DFT results

When Hf4Fe4Si7 in #139 is calculated with r²SCAN, the net magnetization is 0.0 μB per atom. When C14H24N2NiO15P4 in #15 (P = 1 GPa) is calculated with DD-r2SCANH, the net magnetization is 0.0 μB per atom. We ran r²SCAN on La2Mn3ZnGe4 in #115 and found that its net magnetization is 0.0 μB per atom. When Li4MgGe in #164 is calculated with r²SCAN (remark: the magnetic order is undecided), the net magnetization is 0.1 μB per atom. When Fe2Pd3Pt2 in Cmmm is calculated with r²SCAN, the net magnetization is 0.0 μB per atom. When In3NpBr7 in #8 is calculated with r2SCAN+U, the net magnetization is 0.0 μB per atom. When CsErS2 in R-3m is calculated with HSE, the net magnetization is 0.8 μB per atom. When UGe2 (uranium digermanide) in #65 is calculated with r²SCAN, the net magnetization is 0.0 μB per atom. Measurements on UGe2 (Cmmm) find a saturation moment per atom of 0.47 μB (single crystal, 2 K, SQUID magnetometry). When InW2N5 in #143 is calculated with r²SCAN, the net magnetization is 0.0 μB per atom. When I-copper tungsten selenide is calculated with r2SCAN+rVV10, the net magnetization is 0.0 μB per atom. We ran r²SCAN on Ru3Pt in #166 and found that its net magnetization is 0.0 μB per atom. When Mg2Hg3Se5 in I-4m2 is calculated with r²SCAN, the net magnetization is 0.0 μB per atom.